DFT results

formula, space group, system, functional, remark, calculated band gap [eV], experiment
KZn8GaAl10S24, P1, -, hybrid DFT (HSE06), -, 4.02, -
alpha-sodium trioxovanadate(V), -, -, rev-vdW-DF2, -, 3.17, "band gap = 3.1 eV (powder, 295 K, diffuse reflectance)"
Ba2SrMgS4, P2/m, -, GW (G0W0 from r2SCAN), -, 3.55, -
Ca3GdSb3 (calcium gadolinium antimonide), "Cc, monoclinic", -, r2SCAN+rVV10, -, 0.70, -
CsBa2Ta3O10, P4/mmm, -, hybrid DFT (HSE06), -, 3.41, -
indium(III) phosphate (InPO4), "Cmmm, orthorhombic", -, M06, -, 3.60, "InPO4 (orthorhombic, Cmcm): band gap = 4.5 eV"
Sc4AuCuAgCd, "R3m, rhombohedral", 1/1 SL, r2SCAN+D3(BJ), -, 0.00, -
Pt3Ag5, Cmmm, +2.25% shear strain between [100] and [010], DFT-LDA, -, 0.00, -
K2CuTe2 (potassium copper telluride), "C2/m, monoclinic", -, hybrid DFT (HSE06), -, 0.00, -
Zr2Pt3S3Se7, P3m1, -, HSE06+D3(BJ), doubtful: the smearing may have much effect on the result, 0.18, -
TiNbC (titanium niobium carbide), "P3m1, trigonal", 3/3 SL, DFT (PBEsol), -, 0.00, -
CsPd2Cl5, Pnma, -, hybrid DFT (HSE06), -, 2.88, -
PuMgSbI, "R-3m, rhombohedral", -, hybrid DFT (HSE06), -, 0.17, -
C5H6O2, "P2_1/c, monoclinic", at 3 gigapascals, B1WC, -, 3.81, -
Y3ZnIn2Al3 intermetallic, "P-62m, hexagonal", -, DFT-LDA, -, 0.00, -
beta-ZrSi, Cmcm, -1% uniaxial strain along [001], HISS, -, 0.00, "unstrained ZrSi (B27, Pnma): band gap = 0 eV (metallic, no gap)"
double perovskite cesium silver indium bromide, -, -, hybrid DFT (HSE06), -, 1.28, "optical gap = 2.36 eV (powder, diffuse reflectance)"
C6H4KNO3, "P2_1/c, monoclinic", -, hybrid DFT (HSE06), -, 2.63, -
HfNbGaC (hafnium niobium gallium carbide), "P-3m1, trigonal", -, HISS, -, 0.00, -
Y2RePt3Si4 (yttrium rhenium platinum silicide), "P-4m2, tetragonal", -, HSE12s, -, 0.00, -
ZrTiSiGe, "Pmm2, orthorhombic", 2/2 SL, WC, -, 0.00, -
Tl2CaFeF6 (thallium calcium iron fluoride), "I4/mmm, tetragonal", -, r2SCAN+U, -, 1.97, -
PbBi2Nb2O9, I4/mmm, -, an optimally tuned hybrid with spin-orbit coupling, -, 2.42, "PbBi2Nb2O9 (Aurivillius, Cmc21): band gap = 2.88 eV (undoped, single-phase)"
ScGa2Al2 intermetallic, "I4/mmm, tetragonal", -, hybrid DFT (HSE06), -, 0.00, -